First-principles data

Compound, Space group, System, Theory, Bulk modulus [GPa], expt.
Sc3Pd4Zn2, C2/m, -, DFT (r2SCAN), 114, -
Y4RuGa12 intermetallic, Im-3m, -, DFT (r2SCAN), 89, -
Y2MgRh3 intermetallic, P-3m1, -, DFT (r2SCAN), 118, -
Sr2LaAl9 intermetallic, R-3m, -, DFT (r2SCAN), 62, -
CaVTeO6, P-31c, -, DFT (r2SCAN), 111, -
aluminate sodalite Sr4Al6O12Se, -, -, DFT (r2SCAN), 88, -
Pd7Pt6Cu19 intermetallic, P4/mmm, -, DFT (r2SCAN), 186, -
La2WN3, Immm, -, DFT (r2SCAN), 157, -
bismuth magnesium fluoride (BiMgF6), R-3, -, DFT (r2SCAN), 22, -
strontium magnesium platinum germanide (SrMg2PtGe), I4mm, -, DFT (r2SCAN), 63, -
TaRh2 intermetallic, Pnma, -, DFT (r2SCAN), 255, -
thulium osmium boride (TmOsB4), Pbam, -, DFT (r2SCAN), 252, -
TiGeSi, Fdd2, -, DFT (r2SCAN), 135, -
Sc2Mg3Au2Zn, P-4m2, -, DFT (r2SCAN), 80, -
HoCd2 intermetallic, P6/mmm, -, DFT (r2SCAN), 64, -
La6MgGe2S14, P3, -, DFT (r2SCAN), 64, -
Ti5MnIr6 intermetallic, P2/m, -, DFT (r2SCAN), 235, -
C14H11N5, P-1, -, r²SCAN+rVV10, 14, -
thallium gallium aluminum nitride (TlGa3Al2N6), P3m1, -, DFT (PBEsol), 173, -
Ti6Bi2P, P-62m, -, DFT (r2SCAN), 116, -
aluminum arsenate, I41md, -, DFT (r2SCAN), 233, "AlAsO4 (low-quartz type, P3121): bulk modulus = 36 GPa (single crystal, single-crystal X-ray diffraction in diamond-anvil cell)"
Mn2TaAl intermetallic, Fm-3m, -, DFT (PBEsol), 219, -
InAlSb2, R3m, -, DFT (r2SCAN), 49, -
potassium yttrium indium bromide (KYIn2Br6), R3, -, hybrid DFT (HSE06), 12, -
iron cobalt carbide (FeCoC), P2/m, superlattice with 1/1 periodicity, PET-OMat-S (machine-learned potential), 231, -
HfZrMoPt, P4mm, -, DFT (r2SCAN), 176, -
TiNb2Mo intermetallic, Immm, -, DFT (r2SCAN), 173, -
Sr2Rh2Al intermetallic, Immm, -, DFT (r2SCAN), 59, -
Nb2Co3Ag intermetallic, Ama2, -, PET-OMat-S (machine-learned potential), 173, -
magnesium nickel rhodium oxide (MgNiRhO4), Imma, -, r²SCAN+U, 169, -
iron tetraboride, Immm, -, DFT (r2SCAN), 285, "FeB4 (orthorhombic Pnnm): bulk modulus = 252 GPa (300 K, single crystal X-ray diffraction in diamond anvil cell)"
La2ScAu3Ga4, P-4m2, -, DFT (r2SCAN), 92, -